Computed values

Q: What does r2SCAN+rVV10 give for Na6O5P2S3 (P1)?
A: The V/N is 16 Å³/atom.

Task: estimate the r2SCAN meta-GGA result for trüstedtite (Ni3Se4).
Answer: V/N 18 Å³/atom
As measured, Ni3Se4 (C2/m) has a volume of 16.79 Å³/atom (diffraction).

Task: estimate the DFT (PBE) result for B2 ScAg (Pm-3m) (+3% uniaxial strain along [001]).
Answer: V/N 20 Å³/atom
When unstrained ScAg (Pm-3m) is measured, the volume is 19.86 Å³/atom (diffraction).

Task: estimate the DFT (PBE) result for C15 HfV2 (Fd-3m).
Answer: V/N 16 Å³/atom
As measured, it has a volume of 16.87 Å³/atom (diffraction).

Q: What does DFT (PBE) give for zinc-blende CdSe (F-43m) (-0.5% biaxial strain in the (001) plane)?
A: The V/N is 29 Å³/atom.
Measurements on unstrained CdSe (P63mc) find a volume of 28.05 Å³/atom (diffraction).

Task: estimate the r2SCAN meta-GGA result for L12 Ni3Si (uniaxially strained by +1.6% along [111]).
Answer: V/N 10 Å³/atom

Q: What does MACE-MPA-0 (machine-learned potential) give for rock-salt BaS (Fm-3m) (at 6 GPa)?
A: The V/N is 30 Å³/atom.
As measured, BaS (Fm-3m) at ambient pressure has a volume of 32.58 Å³/atom (diffraction).

Task: estimate the DFT (PBEsol) result for TiSi (Fm-3m).
Answer: V/N 16 Å³/atom

Task: estimate the DFT (PBE) result for NaCl-type SSr (at a pressure of 6 GPa).
Answer: V/N 25 Å³/atom
In the lab, SSr (Fm-3m) at ambient pressure shows a volume of 27.26 Å³/atom (diffraction).

Q: What does r2SCAN meta-GGA give for Cr3Ge3Ti2Zr (Amm2)?
A: The V/N is 16 Å³/atom.

Task: estimate the r2SCAN meta-GGA result for NaAlH4 (I-4).
Answer: V/N 15 Å³/atom
In experiments on NaAlH4 (I41/a), the volume is 11.92 Å³/atom (diffraction).

Task: estimate the r2SCAN meta-GGA result for Cl6CuScTl2 (Fm-3m).
Answer: V/N 25 Å³/atom

Q: What does r2SCAN+U give for Ac2NiO6Pd (R-3)?
A: The V/N is 13 Å³/atom.

Task: estimate the r2SCAN+rVV10 result for LaLiTe2 (P21/c).
Answer: V/N 30 Å³/atom

Task: estimate the r2SCAN+rVV10 result for Y4CdCl12 (C2/m).
Answer: V/N 32 Å³/atom

Task: estimate the GFN1-xTB (tight binding) result for AsGa.
Answer: V/N 24 Å³/atom
Measurements on AsGa (F-43m) find a volume of 22.59 Å³/atom (diffraction).